First-principles data

[PET-OMat-S (machine-learned potential)] Ni5Pd2Co5 (C2/m), -2% (010) biaxial strain: V/N = 11.4 Å³ per atom
[r²SCAN] Co4SrSb12 (Im-3): V/N = 22.8 Å³ per atom
[rVV10] C4H12Br4FeP (F-43m), pressurized to 2 GPa: V/N = 13.1 Å³ per atom
[HSE06] Ba2SeH2 (I4/mmm): V/N = 24.2 Å³ per atom
[PBEsol] Cu5MgS3Te3 (P3m1): V/N = 20.9 Å³ per atom
[EAM (force field)] Fe2CoNi (P4/mmm) (remark: doubtful: it relaxed to a cell whose proportions differ from the given one's by over 8%): V/N = 11.5 Å³ per atom
[PBEsol] Cd2SnSTe2 (P-3m1): V/N = 25.7 Å³ per atom
[AM05] Ag5CsTe3 (P4_2/mnm): V/N = 26.7 Å³ per atom; vs measured: volume = 27.51 Å³/atom (diffraction)
[r2SCAN+rVV10] MoSe2 (C2/m), +2.25% biaxial strain in the (100) plane: V/N = 21.2 Å³ per atom
[r²SCAN] Hf6WSb2 (P-62m): V/N = 21.4 Å³ per atom
[MACE-MPA-0+D3(BJ) (machine-learned potential)] ZnSr2O3 (Pnma): V/N = 14.7 Å³ per atom
[rev-vdW-DF2] CdI2-type silicon disulfide: V/N = 18.2 Å³ per atom; vs measured: SiS2 (I-42d): volume = 21.34 Å³/atom (diffraction)
[PET-MAD-S 1.6 (machine-learned potential)] B3N2P (I-4m2), -1.5% biaxial strain in the (110) plane: V/N = 7.4 Å³ per atom
[r²SCAN] Hf2Sc2C3 (C2/m): V/N = 14.6 Å³ per atom
[r²SCAN] BaGeI6O18 (R3): V/N = 15.6 Å³ per atom
[HSEsol] Bi12Sc11InO48 (C2): V/N = 12.2 Å³ per atom
[PBE0] W2Zr2C3 (C2/m): V/N = 13.0 Å³ per atom
[r2SCAN+rVV10] C2H6K3O8P (P-1): V/N = 11.9 Å³ per atom; vs measured: volume = 12.35 Å³/atom (296 K, diffraction)
[r²SCAN] AgCu3 (C2/m): V/N = 13.0 Å³ per atom
[r²SCAN] AlGa8Pt6 (R-3): V/N = 16.3 Å³ per atom
[r²SCAN] Al2BiPbO5F (P4/m): V/N = 13.3 Å³ per atom
[PBEsol] Au5Zr3 (P4/mmm): V/N = 18.6 Å³ per atom
[r²SCAN] CuAl2-type NiTa2: V/N = 15.4 Å³ per atom; vs measured: volume = 15.55 Å³/atom (diffraction)
[PBEsol] Pt3Co4Fe3 (P3m1): V/N = 12.5 Å³ per atom